DFT results

* Rb4Hg3F12 in R-3m: HSE06 theoretical electronic band gap 0.00 eV
* In3Al2N5 in Imm2: WC theoretical electronic band gap 0.79 eV; vs measured: Al0.40In0.60N (alloy, P63mc): optical gap 2.3 eV (film, 298 K, apparent gap, high residual carrier concentration, optical transmittance)
* Li₅Al₃B₂Te₁₀ in I4̄2d, No. 122: B3LYP theoretical electronic band gap 3.24 eV
* PdTeO₃ in P2₁/m, No. 11: PBEsol+DMFT theoretical electronic band gap 1.09 eV
* HfHSBr in R3m, No. 160: HSE06 theoretical electronic band gap 3.08 eV
* Sc3Fe7B2 in R-3m: r²SCAN theoretical electronic band gap 0.00 eV
* ordered PbSe₀.₈Te₀.₂ in C2/m, No. 12: HSE06 theoretical electronic band gap 0.86 eV
* KVN2 in Fd-3m, on the lattice of RbVN2: HSE03 theoretical electronic band gap 1.08 eV
* Zn2Pb2SSe2Te in Amm2: WC theoretical electronic band gap 0.42 eV
* SrPt₆B₂ in P6/mmm, No. 191: mBEEF theoretical electronic band gap 0.00 eV
* C₁₂H₁₉Cl₃O₃Si₂ in P1̄, No. 2: HSE06 theoretical electronic band gap 4.93 eV
* RbCrP2S7 in C2: HSE06 theoretical electronic band gap 3.08 eV
* karelianite (vanadium sesquioxide): r²SCAN+D3(BJ)-ATM theoretical electronic band gap 0.00 eV; vs measured: V2O3 (monoclinic, antiferromagnetic insulator, C2/c): band gap 0.75 eV (single crystal, optical conductivity)
* Fe7Co8Sn in Pm-3m: r²SCAN theoretical electronic band gap 0.00 eV
* BiInF₆ in P3, No. 143: r²SCAN theoretical electronic band gap 4.28 eV
* MnGe in P213, +1% biaxial strain in the (111) plane: HSE06 theoretical electronic band gap 0.00 eV; vs measured: unstrained MnGe (P213): band gap 0 eV (a metal, no gap)
* Fe₃Ni₂Rh in Cmmm, No. 65: r²SCAN theoretical electronic band gap 0.00 eV
* NaCdI₃ in C2/m, No. 12, lattice fixed to that of AgCdI₃: HSE06+D3(BJ) theoretical electronic band gap 3.28 eV
* CaSiN2 in Cmce: r²SCAN theoretical electronic band gap 2.60 eV; vs measured: CaSiN2 (Pbca): optical gap 4.5 eV (at an unstated temperature, by diffuse reflectance)
* Ba₂LaWO₆ in P2₁/c, No. 14: HSE06 theoretical electronic band gap 0.91 eV
* C₁₄H₁₃IN₂O₅ in Cc, No. 9: r²SCAN+rVV10 theoretical electronic band gap 3.19 eV
* RbBr (rubidium bromide) in R3m, No. 160: SOGGA theoretical electronic band gap 4.01 eV; vs measured: RbBr (Fm-3m): band gap 7.7 eV (single crystal)
* Hf₂Pt₂AlSb in I4̄2d, No. 122: HSE06 theoretical electronic band gap 1.35 eV
* Sr₂BiCuO₆ in C2/m, No. 12: HSE06 theoretical electronic band gap 2.06 eV